Computed values

At the r2SCAN+rVV10 level, Cs3Ca2MgBi3 (Pmmn, no. 59) shows a crystal density of 4.96 g cm⁻³, an energy above the convex hull of competing phases of 3 meV per atom and a cohesive energy per atom of 2.63 eV/atom.

At the r2SCAN level, La4Cu5Sb8 (P4mm, no. 99) shows a magnetic moment of 0.0 μ_B/atom.

At the r2SCAN+rVV10 level, the (001) surface of Hf2Bi (C2/m) shows a vacuum work function of 4.4 eV.

At the r2SCAN level, thortveitite-type scandium pyrogermanate shows a DOS effective mass of electrons mde of 2.78 m_e, an electron effective mass in the lightest direction of 1.73 m_e, a heaviest principal electron mass of 3.45 m_e, a CB to CB+1 separation ΔE at the CBM k-point of 0.53 eV, a hole density-of-states effective mass of 11.81 m_e and a smallest principal effective mass of holes of 4.13 m_e.

At the PBEsol level, zinc-blende GaSb (F-43m) shows a lattice parameter a of 6.113 angstrom, a crystal density of 5.568 g cm⁻³, a mean distance to the closest neighbouring atom of 2.647 angstrom and a mean separation ⟨d⟩ between antimony and its 4 closest neighbors of 2.647 angstrom. When GaSb (F-43m) is measured, a = 6.096 Å (zincblende, 298 K) and the density is 5.61 g/cm³ (cubic).

According to r2SCAN, lanthanum gadolinium oxide (LaGdO3) (P2_1/c, no. 14) has a heat of formation of -3.7 eV/atom.

According to HSEsol, Cs2GaH3 (P6_3mc, no. 186) has a magnetic moment of 0.0 μ_B/atom.

According to PBEsol, AlYO3 (P3m1, no. 156) has a calculated minimum direct band gap of 3.052 eV.

According to PBE, CrMoCl6 (R-3, no. 148) has a heat of formation of -0.9 eV/atom.

According to r2SCAN, CuBS2 (Pna21) has a magnetic moment of 0.0 μ_B/atom.

According to r2SCAN, aluminum phosphate tridymite (P6_3mc, no. 186) has a mean atomic volume of 18 Å³/atom. When AlPO4 (P3121) is measured, the volume is 12.86 Å³/atom (diffraction).

According to r2SCAN, Ge3(BO3)4 (I-43d, no. 220) has a calculated direct band gap of 5.41 eV.

At the PBEsol level, γ-titanium aluminide (P4/mmm, no. 123) shows a basal-plane resistivity due to electron-phonon scattering at 300 K of 16.69 uOhm cm, an e-ph resistivity at 300 K (I ∥ c) of 31.26 uOhm cm, a λe-ph of 0.437 and an electron mean free path at 300 K of 5.102 nm. Measurements on TiAl (phase not stated) find a resistivity of 48.5 μΩ cm (fused sample).

At the PBE level, a neutral Ta vacancy (site 1 of 2) in Ta3TiC4 (Pmmm, no. 47) (32-atom simulation cell) shows a DOS within ~0.4 eV of EF of 0.271 states/eV per atom.

At the r2SCAN+rVV10 level, Y2MgCBr4 (P-3m1) shows a mean atomic volume of 25 Å³/atom.

According to PBE, Nb3Sb (Pm-3n) has a mean atomic volume of 19 Å³/atom. Measurements on it find a volume of 18.24 Å³/atom (diffraction).

At the r2SCAN level, germanium (Ge) (at 2 GPa) shows a calculated band-gap energy of 0.5 eV.

At the r2SCAN+rVV10 level, ZnBeTe2 (P-4m2, no. 115) shows a crystal density of 5.43 g cm⁻³, an energy above the convex hull of competing phases of 18 meV per atom and a cohesive energy per atom of 3.12 eV/atom.

At the PBEsol level, CrB-type calcium monosilicide (Cmcm, no. 63) (at 8 GPa) shows a λe-ph of 0.241 and an electron mean free path at 300 K of 9.142 nm.

According to PBEsol, fcc lanthanum (Fm-3m, no. 225) (remark: doubtful) has a λe-ph of 3.087 and an electron mean free path at 300 K of 0.860 nm. Experiment gives La (α, P63/mmc) an electron–phonon coupling constant of 0.76.

At the r2SCAN level, Au3RhCl6 (R-3, no. 148) shows a magnetic moment of 0.0 μ_B/atom.

According to r2SCAN, UReB4 (Cmmm, no. 65) has a magnetic moment of 0.0 μ_B/atom.

According to PBE, palladium (Pd) has a DOS within ~0.2 eV of EF of 2.107 states/eV per atom, a mean magnitude of the group velocity on the Fermi surface of 2.933 10⁵ m/s, a direction-averaged Drude plasma frequency of 7.418 eV and an orientation-averaged ρλ product of 4.152 10⁻¹⁶ Ω m². When Pd (Fm-3m) is measured, the plasma energy is 5.46 eV (Drude fit by eye to infrared optical constants).

According to HSE06@PBE, sodium bromide (NaBr) (Cmcm, no. 63) has a calculated minimum direct band gap of 4.859 eV. In experiments on NaBr (Fm-3m), the band gap is 7.1 eV.

At the PBEsol level, ordered RbI0.75Br0.25 (Pm-3m, no. 221) shows a longitudinal sound speed in the polycrystalline material of 2.311 km s⁻¹, an aggregate shear-wave velocity VS of 1.253 km s⁻¹ and a θD from the mean sound velocity of 115.6 K.

At the LDA level, a two-dimensional (2D) nanosheet of PtPdS4 (P2/m, no. 10) (1-layer) shows an energy of cleavage of 0.6 J m⁻².

At the EAM (force field) level, Co2PdNi2 (R-3m) shows a frequency of the lowest Γ-point optical mode (negative values denote imaginary frequencies) of 68.04 cm^-1.

According to r2SCAN, AgRhGeO4 (Pnma, no. 62) has a crystal density of 6.50 g cm⁻³, an energy above the convex hull of competing phases of 90 meV per atom and a cohesive energy per atom of 4.46 eV/atom.

At the r2SCAN+rVV10 level, CdSb7As (P3m1, no. 156) shows an α_sol (flat surface) of 24 %, a Q_LSP (−ε′/ε″) at 633 nm of 0.44, an optical reflectance for 633 nm light of 72 %, a daylight transmittance at a film thickness of 10 nm of 11 %, a 633 nm reflectivity contrast between light polarizations of 11 points and a ⟨ε2^inter⟩ (λ = 800–2500 nm) of 95.9.

At the LDA level, Sc2InN3 (I4/mmm) shows a direction-averaged hole mass mh (harmonic mean) of 0.474 m_e.

At the r2SCAN level, NiV2S4 (Fd-3m) shows a largest site-resolved magnetic moment of 1.51 Bohr magnetons, a magnetisation μ0M of 0.20 T and an absolute DOS spin polarization at EF of 95 %.

At the anisotropic Eliashberg theory in r2SCAN level, Pt6ZnGa (Fm-3m) shows a Tc (anisotropic Eliashberg, r2SCAN) of 2.4 K.